Calculated properties

formula	space group	system	functional	remark	result	lab value
monoclinic Rh₂CaBa₃O₉	No. 15	-	r²SCAN	-	mean Bader basin volume (Ba) 23.2 Å³; mean Bader basin volume (Ca) 10.4 Å³; mean Bader basin volume (Rh) 9.9 Å³; mean Bader basin volume (O) 13.3 Å³	-
trigonal In₄Fr₂O₇	No. 162	-	r2SCAN shifted to the HSE06 gap	-	refractive index at long wavelengths 2.01; electronic permittivity 4.05; refractive index at 589 nm 2.09; birefringence at long wavelengths 0.042; birefringence at 589 nm 0.030; Abbe number 14	-
Ca2AgY	P4mm	-	PET-OMAD-S (machine-learned potential)	-	lowest optical phonon at the zone centre (negative if imaginary) 89.15 cm⁻¹	-
orthorhombic Cu₃Ti	No. 59	-	EAM (force field)	-	volume 13 Å³/atom	-
orthorhombic CoDy₂BaO₅	No. 71	-	r2SCAN+U	-	volume 14 Å³/atom	volume 13.93 Å³/atom (diffraction)
KLiS	P-6m2	-	GGA-PBEsol	-	shear modulus (Hill average) 18.93 GPa; Young's modulus (Hill average) 46.62 GPa; elastic constant C11 68.07 GPa; elastic constant C12 21.75 GPa; elastic constant C13 9.26 GPa	-
hexagonal Nb₂Sr₄O₉	No. 176	free holes	HSE06 + spin-orbit coupling	-	Seebeck coefficient at 300 K (doping 1e+18 per cm³) 744 μV/K; Seebeck coefficient at 300 K (doping 1e+19 per cm³) 546 μV/K; Seebeck coefficient at 300 K (doping 1e+20 per cm³) 348 μV/K; Seebeck coefficient at 300 K (doping 1e+21 per cm³) 152 μV/K	-
tetragonal Al₂AgCu₂	No. 127	-	r²SCAN	-	absorption of a small sphere in water (400 to 700 nm) 9.0 μm²/μm³; absorption of a small sphere in water (700 to 1350 nm) 3.2 μm²/μm³	-
orthorhombic CuYBaTe₃	No. 63	Zr_{Y} defect	r2SCAN+rVV10 with HSE06 band edges	further charges may be stable	transition level above valence band (+1/0) 0.81 eV; transition level below conduction band (+1/0) 0.35 eV	-
monoclinic In₂Ag₂SeS₃	No. 5	V_{S} defect, Wyckoff position 2b at (0, 0.25, 0.5)	r2SCAN+rVV10 with HSE06 band edges	further charges may be stable	transition level above valence band (+2/0) 0.19 eV; transition level below conduction band (+2/0) 1.15 eV	-
orthorhombic ZnBrCl	No. 25	-	r2SCAN+rVV10	-	computed band gap 3.5 eV	-
In2S3	Cc	-3% uniaxial strain along [010]	GGA-PBEsol	-	hole mass (harmonic mean over directions) 0.896 m_e; energy relative to the unstrained cell 1.787 meV/atom; uniaxial stress, positive in tension -0.714 GPa	-
(1 0 0)-oriented orthorhombic ZnCo₂Y₂ surface	No. 71	film thickness 6.1 Å	r²SCAN	-	work function 3.5 eV	-
rhombohedral AlCu₂Sr	No. 160	-	r²SCAN	-	interband ε2 (3 eV) 3.3; interband ε2 (5 eV) 4.0	-
orthorhombic CuSe₂(010) on top of cubic LuS(100)	-	-	r2SCAN+rVV10	-	work of separation 2.77 J/m²; shortest distance across 2.61 Å; contact potential 2.87 eV	-
hexagonal NbLuN₂	No. 194	-	r²SCAN	-	lattice constant a 3.149 Å; lattice constant c 10.90 Å	-
orthorhombic ordered Ga₀.₂₅Al₀.₇₅Sb	No. 31	start: r²SCAN	G₀W₀@r2SCAN	-	least direct gap by G0W0 from r2SCAN 1.67 eV; excess of the least direct gap over the band gap by G0W0 from r2SCAN 0.12 eV	-
double perovskite Ca₃WO₆(10-1) on top of α-Ge₃N₄(10-10)	-	-	r2SCAN+rVV10	-	work of separation 2.12 J/m²; shortest distance across 1.82 Å; interface dipole -1.35 eV	-
rhombohedral ZnIr₂Y₄	No. 166	-	r²SCAN	-	reflectance (450 nm) 37 %; reflectance (550 nm) 40 %; reflectance (633 nm) 45 %; reflectance (650 nm) 46 %	-
rock-salt lanthanum monosulfide	No. 225	-	revTPSS	without LO-TO splitting	highest zone-center phonon 266 cm-1	-
monoclinic C₁₀H₂₄As₂O₄	No. 12	-	r2SCAN+D3(BJ)	doubtful: it includes the strain energy of another functional's geometry	formation energy -0.3 eV/atom	-
Mg2Rh3	C2/m	-	r²SCAN	-	nearest neighbours (Rh–Rh) 2.41 Å; nearest neighbours (Mg–Rh) 2.73 Å	-
GaAl2B2P5	R3m	-	PET-MAD-S 1.6 (machine-learned potential)	-	lowest optical phonon at the zone centre (negative if imaginary) 76.18 cm⁻¹; mean lattice thermal conductivity at 300 K 35.81 W/(m K); lattice thermal conductivity across the c axis at 300 K 42.90 W/(m K); mean lattice thermal conductivity at 300 K with a single isotope of each element 36.84 W/(m K)	-
La3BC2F2	Pnma	-	HSE	-	computed band gap 0.0 eV	-
monoclinic YBaBSe₄	No. 11	-	r2SCAN and r2SCAN+rVV10	has imaginary modes	electronic permittivity 6.22; refractive index 2.49; birefringence 0.127; reflectance below the gap 0.183; electronic polarisability 26.5 Å³ per formula unit; highest polar longitudinal frequency 584 cm-1	-
low-BaSi₂O₅(100) on top of hexagonal MoSe₂(0001)	-	-	r2SCAN+rVV10	-	work of separation 0.27 J/m²; shortest distance across 3.45 Å; interface dipole -0.24 eV	-
a-SiO₂/largely crystalline HfO₂ with a dipole layer of mixed oxide, 75% Nb plus 25% Ba	-	-	r2SCAN with HSE06's opening	a learned potential made the glass	computed slab gap 4.189 eV	-
ZrPd5	Cmmm	-	r²SCAN	-	interband ε2 (3 eV) 18; interband ε2 (5 eV) 7.6	-
trigonal UPaSrS₆	No. 163	-	r2SCAN+rVV10	-	electron effective mass 15.00 m_e	-
Pb2CoTeO6	R-3	+3.6% uniaxial strain along [0001], other dimensions held	HSE	-	largest spin moment on one atom 2.758 μB; energy relative to the unstrained cell 10.29 meV/atom; uniaxial stress, positive in tension 6.873 GPa	unstrained Pb2CoTeO6 (monoclinic ordered double perovskite, P21/c): ordered moment 2.43 μB (for Co, 5 K, neutron powder diffraction)
axinite-(Fe) (Al₂FeCa₂HSi₄BO₁₆)	-	-	r2SCAN+U	-	mean Bader basin volume (O) 14.3 Å³	-
bixbyite In2O3	Ia-3	Al on In's site next to Mg on In's site	HSE	-	binding energy (positive if they attract) (Fermi level at mid-gap) -0.05 eV; binding energy (positive if they attract) (Fermi level at the conduction band's bottom) -0.05 eV; binding energy (positive if they attract) (between neutral defects) 0.14 eV	-